Computed values

r2SCAN gives Hf3Zr3NiSn2 (P-62m) a G-modulus of 64.7 GPa, a Young modulus of 165 GPa, a Poisson coefficient of 0.28, a density of 9.66 g/cm^3, an inverse volume compressibility of 122 GPa and a universal elastic anisotropy (AU) of 0.88.
r2SCAN+rVV10 gives a-TeO2-WO3-ZrO2 (molar ratio 70.1:24.9:5) (remark: a learned potential made the glass) a harmonic specific heat at 100 K of 0.169 J g⁻¹ K⁻¹, a harmonic specific heat at 150 K of 0.236 J g⁻¹ K⁻¹, a harmonic specific heat at 200 K of 0.286 J g⁻¹ K⁻¹, a harmonic specific heat at 250 K of 0.324 J g⁻¹ K⁻¹, a harmonic specific heat at 300 K of 0.352 J g⁻¹ K⁻¹ and a harmonic specific heat at 400 K of 0.389 J g⁻¹ K⁻¹.
BLYP gives WTiO4 (I-4m2) an electronic DOS in a window of about ±0.4 eV centered on the Fermi energy of 0.414 states/eV per atom.
r2SCAN gives ScCuAu4Al2 (R-3m) an imaginary part of the interband dielectric function at 0.5 eV of 108, an imaginary part of the interband dielectric function at 0.75 eV of 73, an imaginary part of the interband dielectric function at 1 eV of 48, an imaginary part of the interband dielectric function at 1.25 eV of 24, an imaginary part of the interband dielectric function at 1.5 eV of 16 and an imaginary part of the interband dielectric function at 2 eV of 11.
r2SCAN predicts that YPd4In3 (P4/mmm) has an average interband ε₂ between 800 and 2500 nm of 17.
r2SCAN+rVV10 predicts that a film of cubic GaP (100) on tetragonal CaWO4 (001) has a separation work of 0.870 J/m^2, a minimum interfacial distance of 2.03 Å and a dipole-induced potential shift at the interface of 0.807 eV.
HSE06 predicts that ordered CdS0.75Te0.25 (P-4m2) (remark: doubtful: it includes the strain energy of another functional's geometry) has a formation energy per atom of -0.7 eV atom⁻¹.
r2SCAN predicts that Y2TaC2 (C2/c) has an average volume of yttrium atoms by Bader partitioning of 16.2 Å^3, an average volume of tantalum atoms by Bader partitioning of 21.1 Å^3 and an average volume of carbon atoms by Bader partitioning of 16.6 Å^3.
r2SCAN predicts that Sr2MgPt3Si4 (P-4m2) has a σ_abs/V for a small spherical nanoparticle in water at λ = 400–700 nm of 30 μm²/μm³ and a σ_abs/V for a small spherical nanoparticle in water at λ = 700–1350 nm of 6.3 μm²/μm³.
r2SCAN predicts that Pa7Tl (Fm-3m) has an average Bader charge of Pa of 0.16 e and an average Bader charge of Tl of -1.09 e.
r2SCAN gives Ru3Ir5 (Pmm2) an imaginary part of the interband dielectric function at 3 eV of 29 and an imaginary part of the interband dielectric function at 5 eV of 8.4.
r2SCAN+rVV10 gives C15H16N2O4 (P-1) an a-axis hole mass mh,a of 2.1 m0 and a hole effective mass at 9° from the c axis of 37 m0.
r2SCAN+rVV10 gives titanium disulfide (P63mc) a volume of 20 Å^3/atom. When TiS2 (C2/m) is measured, the volume is 39.12 Å³/atom (diffraction).
r2SCAN+rVV10 predicts that a neutral S vacancy (V_{S}) in Te2SO7 (Pmn21) (S-rich) has a ΔEf of 7.2 eV.
r2SCAN predicts that LaAgGa (C2/m) has an average Bader charge of La of 1.47 e, an average Bader charge of Ag of -0.82 e and an average Bader charge of Ga of -0.64 e.
r2SCAN predicts that BiSbTeO6 (P-31c) has a G-modulus of 37.3 GPa, a Young modulus of 102 GPa, a Poisson coefficient of 0.37, a density of 7.09 g/cm^3, an inverse volume compressibility of 121 GPa and a universal elastic anisotropy (AU) of 1.2.
r2SCAN+rVV10 with HSE06 band edges gives the cubic SrTiO3 (100)/tetragonal Cu2HgGeS4 (001) interface a valence band offset of SrTiO3 with respect to Cu2HgGeS4 of -1.53 eV and a conduction band offset of SrTiO3 with respect to Cu2HgGeS4 of 0.718 eV.
r2SCAN gives the Ge (111)–Rh2Si interface an interface energy per unit area of 0.401 J/m^2.
r2SCAN predicts that amorphous Zr56Co29Nb8Ta7 (remark: a learned potential made the glass) has a density of 7.894 g/cm^3, a mean coordination number of 12.477, a bond length averaged over all bonds of 2.988 Å and a formation energy E_f of -0.009 eV atom⁻¹.
AM05 predicts that Ta5Al (C2/m) (at 9 GPa) has an electronic DOS in a window of about ±0.2 eV centered on the Fermi energy of 0.792 states/eV per atom.
r2SCAN with spin–orbit coupling predicts that holes in PtSe2 (R-3m) (remark: The undoped crystal's own electrons and holes change the coefficient by 10 μV/K or more up to 10¹⁹ per cm³ at 300 K, up to 10²⁰ at 600 K and up to 10²⁰ at 900 K, and the second set's often at heavier doping and lower temperature too. Those values, of which some even have their sign reversed, hang on the gap, and on giving electrons and holes the same relaxation time. r2SCAN usually makes a gap too narrow. HSE06 gives these bands a gap of 0.46 eV) has a thermoelectric power (TEP) at 300 K with doping of 1e+18 per cubic centimetre of -19 μV/K, a thermoelectric power (TEP) at 300 K with doping of 1e+19 per cubic centimetre of 310 μV/K, a thermoelectric power (TEP) at 300 K with doping of 1e+20 per cubic centimetre of 149 μV/K and a thermoelectric power (TEP) at 300 K with doping of 1e+21 per cubic centimetre of 35 μV/K.
r2SCAN with HSE06 band edges gives the Li interstitial (Li_{i}) in scheelite-type calcium selenate (remark: further charges may be stable) a no. of unpaired e⁻ (charge +1) of 0.00 and a no. of unpaired e⁻ (charge 0) of 1.
r2SCAN+rVV10 gives UBr2F2 (C2/m) a hole effective mass along the b axis of 14 m0 and an effective mass of holes at 2° to the a-axis of 44 m0.
r2SCAN+rVV10 gives BaPbI4 (C2/m) a volume of 47 Å^3/atom.